Compound  Space group  Case  experiment  Theory  Remark  Result
GaTaO4  C2/m  -  -  DD-RSH-CAM with spin-orbit coupling  -  computed excess of the least direct gap over the band gap by DD-RSH-CAM 0.28 eV
Ir2RhCo4Ni  P4/mmm  neutral Ir vacancy defect (VIr) (next to 8 Co and 4 Ni), 32 atoms per supercell  -  PBEsol+DMFT  -  largest lasting moment of a d shell in the paramagnet 1.009 μB; largest instantaneous moment of a d shell 1.727 μB
Bi2WO6  Pca21  at 300 K  -  DFT (r2SCAN)  -  frequency below which heat is carried in 100 nm grains (50%) 92 cm-1; frequency below which heat is carried in 100 nm grains (90%) 459 cm-1
YIr2Ga2  I4/mmm  -  -  DFT (r2SCAN)  -  colour CIELAB (L*) 77; colour CIELAB (a*) -3; colour CIELAB (b*) 6; colour CIELAB (C*) 7
Mg2SiSe4  Pnma  F on Se's site, site 4c at 0.41 0.25 0.26  -  r2SCAN with HSE06 band edges  -  emission width at 300 K (hole capture at charge -1) 0.48 eV
Fe2CoCuB4  Imm2  -0.8% uniaxial strain parallel to [100]  -  DFT-PBEsol  -  net magnetic moment 0.18 μB/atom
bilayer Nb2PdSe6  -  -  -  r2SCAN+rVV10  -  normal stiffness 62.7 GPa/nm; shear stiffness 22.1 GPa/nm; gap between the layers' outermost nuclei 2.36 Å
Ti0.359Zr0.641S2  P-3m1  random alloy  -  r2SCAN+rVV10  -  mixing energy 17.7 meV/atom; interaction parameter 0.230 eV per shared site; density 3.58 g/cm³; volume above Vegard's law 0.3 %
Sr2Ag4ZnSn3  P-4m2  -  -  DFT-PBEsol  -  density of states within about 0.4 eV of the Fermi level 0.447 states/eV per atom
brannerite-type zinc metavanadate  C2/m  -  bulk modulus = 129 GPa (monoclinic ambient phase, 300 K, high-pressure synchrotron powder XRD)  DFT (r2SCAN)  -  bulk modulus 61 GPa
Ga5B3P8  R3m  -  -  DFT-PBEsol  -  computed band gap 0.61 eV
Ba3Nb3O6(BO3)2  P-62m  -  -  DFT (r2SCAN)  the magnetic order is undecided  net magnetic moment 0.15 μB/atom
Nb6MoCr  I4/mmm  -  -  DFT (r2SCAN)  -  mean Bader charge (Nb) 0.16 e; mean Bader charge (Mo) -0.75 e; mean Bader charge (Cr) -0.19 e
Ca3Se2Te  P-3m1  -  -  PET-OMAD-S (machine-learned potential)  -  lowest optical phonon at the zone centre (negative if imaginary) 82.55 cm⁻¹; mean lattice thermal conductivity at 300 K 5.970 W/(m K); lattice thermal conductivity across the c axis at 300 K 6.071 W/(m K); lattice thermal conductivity along the c axis at 300 K 5.768 W/(m K); mean lattice thermal conductivity at 300 K with a single isotope of each element 6.208 W/(m K)
ZrFe4Si2  Pnnm  -  -  DFT (r2SCAN)  -  net magnetic moment 1.33 μB/atom
HgSnSe  P3m1  -  -  DFT (LDA)  -  computed smallest direct gap 0.830 eV
MgLa2HfO6  R3  -  -  DFT-PBEsol  without LO-TO splitting  highest zone-center phonon frequency 703 cm-1
Cs3AtO4  Imm2  -  -  r2SCAN+rVV10  -  computed band gap 2.36 eV
La2FeAlO6  P4/mmm  -  -  DFT-PBEsol  doubtful  lowest optical phonon at the zone centre (negative if imaginary) -43.25 cm⁻¹
a-Hf21.6La10.4Si6.6O40.6N20.9  -  -  -  r2SCAN+rVV10  a learned potential made the glass; this method failed its lab check; its conductivities tend to be low  Allen-Feldman thermal conductivity (100 K) 0.369 W/(m K); Allen-Feldman thermal conductivity (150 K) 0.494 W/(m K); Allen-Feldman thermal conductivity (200 K) 0.588 W/(m K); Allen-Feldman thermal conductivity (250 K) 0.656 W/(m K); Allen-Feldman thermal conductivity (400 K) 0.766 W/(m K); Allen-Feldman thermal conductivity (500 K) 0.801 W/(m K)
C14 Laves phase YRe2  -  -  -  DFT (r2SCAN)  -  permittivity at 633 nm (ε1) -8.4; permittivity at 633 nm (ε2) 28
Ca3N2  C2/m  -  Ca3N2 (hexagonal): formation enthalpy = -432 kJ/mol  DFT-PBEsol  -  formation energy -0.84 eV/atom
I3Cl  Cmc21  -  -  r2SCAN+rVV10  -  mean electron effective mass 3.00 m_e
BaSr4N2Se2  C2/m  -  -  PBEsol0  -  volume 26.4 Å³/atom